DFT results

optB88-vdW run on Zr4PdLi (P4/mmm) finished: calculated band gap = 0.00 eV
DFT-r2SCAN run on rhombohedral CuBe3AlO5 (R-3m) finished: calculated band gap = 2.71 eV
HISS+SOC run on cubic Ti3Pd (Pm-3n) finished: calculated band gap = 0.00 eV
r2SCAN+rVV10 run on Na2MnGe2Se6 (I4/mcm) finished: calculated band gap = 1.57 eV; vs expt.: optical gap 1.93 eV (an indirect gap, at an unstated temperature, by UV-vis-NIR spectroscopy)
DD-RSH-CAM run on orthorhombic AlV2O6(OH) (Cmmm) finished: calculated band gap = 7.10 eV
PBEsol+DMFT run on cubic VCu2Al (Fm-3m) finished: calculated band gap = 0.00 eV
DFT-HSE06 run on orthorhombic MgInSb (Pnma) finished: calculated band gap = 0.33 eV
DFT-HSE06 run on (Ta0.875Ru0.125)2O5 (C2/c), random solid solution finished: calculated band gap = 2.58 eV
DFT-PBEsol run on monoclinic NbAu6Ag (C2/m) finished: calculated band gap = 0.00 eV
RS-DDH run on cubic CsAsCl6 (F-43m) finished: calculated band gap = 4.58 eV
DFT-HSE06 run on Li3Ru2O6 (C2/m) finished: calculated band gap = 1.47 eV
DFT-HSE06 run on γ-TiCu (P4/nmm) finished: calculated band gap = 0.00 eV
DFT-HSE06 run on monoclinic Zn2InRuO6 (C2/c) finished: calculated band gap = 2.39 eV
DFT-HSE06 run on stibnite (Sb2S3) finished: calculated band gap = 1.82 eV; vs expt.: band gap 1.7 eV (antimonite)
r2SCANh run on zinc-blende Si0.5Ge0.5 (F-43m) finished: calculated band gap = 1.22 eV; vs expt.: Si0.5Ge0.5 (alloy, amorphous): optical gap 1.43 eV (film, hydrogenated a-Si,Ge:H, about 50 at.% Ge, magnetron sputtered, Tauc plot)
DFT-r2SCAN run on orthorhombic Y8Th4Co5Al (Immm) finished: calculated band gap = 0.00 eV
HISS run on NbW4Mo (Cmm2), (010) surface, 13.4 Å film finished: calculated band gap = 0.00 eV
DFT-HSE06 run on monoclinic K2Ag2ThTe4 (C2/m) finished: calculated band gap = 1.12 eV
DFT-HSE06 run on tetragonal ordered GaSb0.5P0.5 (I-42d) finished: calculated band gap = 1.58 eV
DFT-r2SCAN run on MgHf3Mn2 (P4/mmm) finished: calculated band gap = 0.00 eV
DFT-HSE06 run on Rb2LiCuH4 (Fddd) finished: calculated band gap = 3.18 eV
DFT (LDA) run on monoclinic InAlGaAs2Sb (Cm) finished: calculated band gap = 0.00 eV
DFT-PBEsol run on monoclinic HfGeO4 (Pc) finished: calculated band gap = 3.64 eV
r2SCAN+rVV10 run on tetragonal La2BiSb4 (P-4m2) finished: calculated band gap = 0.00 eV